Computed values

| formula | space group | case | functional | remark | energy of formation [eV per atom] | expt. |
|---|---|---|---|---|---|---|
| NbReSTe₃ | P3m1 | - | optPBE-vdW | - | -0.22 | - |
| HgCdPoTe | Pbam | no spin | r²SCAN+rVV10 | - | -0.23 | - |
| CuO₆Ta₂ | Cmmm | - | DFT (PBEsol) | - | -2.32 | - |
| O₂₉W₁₀ | P2/m | - | r²SCAN, corrected for spin-orbit coupling | - | -2.30 | formation enthalpy -16200 kJ/mol for W20O58 (monoclinic) |
| Ga₃MnPt₄Y₂ | P4̄m2 | - | DFT (r2SCAN) | - | -1.00 | - |
| GePbSeSn₂Te₃ | Pm | - | PET-MAD-S 1.6 (machine-learned potential) | - | -0.30 | - |
| PdV₈ | I4/mmm | - | DFT (PBEsol) | - | -0.10 | - |
| Ni5Pt4 | I4/mmm | - | r²SCAN+rVV10 | - | -0.09 | - |
| B₂Ta | R3̄m | - | DFT (PBEsol) | - | -0.72 | B2Ta (hexagonal, P6/mmm): formation enthalpy -209.3 kJ/mol |
| FeSi₂Ti₂ | Immm | - | PET-OMat-S (machine-learned potential) | - | -0.69 | - |
| Ge₂Li₄N₆Yb₃ | C2/m | - | DFT (r2SCAN) | - | -0.76 | - |
| A15 Cr₃Ga | - | - | r²SCANh | - | -0.06 | formation enthalpy -47.2 kJ/mol (powder, 298 K, direct synthesis calorimetry) |
| CaN₂Si | P4/nmm | - | MACE-MPA-0 (machine-learned potential) | - | -1.03 | - |
| β-OsP₄ | P1̄ | - | DFT (r2SCAN) | - | -0.47 | - |
| B₈CrNb | C2/m | - | DFT (PBEsol) | - | -0.18 | - |
| MnNb₂Ta | Immm | - | TM | - | -0.06 | - |
| BaCaIn₂Zn₂ | P3̄m1 | - | hybrid DFT (HSE06) | - | -0.41 | - |
| InOW | P3̄ | - | DFT (r2SCAN) | - | -0.88 | - |
| HgPSbSn₃ | P2₁/m | - | r²SCAN+rVV10 | - | 0.06 | - |
| AsNa₂O₈PSr₂ | Amm2 | - | r²SCAN+D3(BJ) | doubtful: it includes the strain energy of another functional's geometry | -2.57 | - |
| Cs₂H₆Si | Fm3̄m | - | PET-OMAD-S (machine-learned potential) | - | -0.25 | - |
| NaInTi(PO4)2(SO4) | Cc | - | DFT (r2SCAN) | - | -2.30 | - |
| LiPaO3 | R-3c | - | DFT (r2SCAN) | - | -3.37 | - |
| NiRhPtSn | F-43m | - | DFT (r2SCAN) | - | -0.24 | - |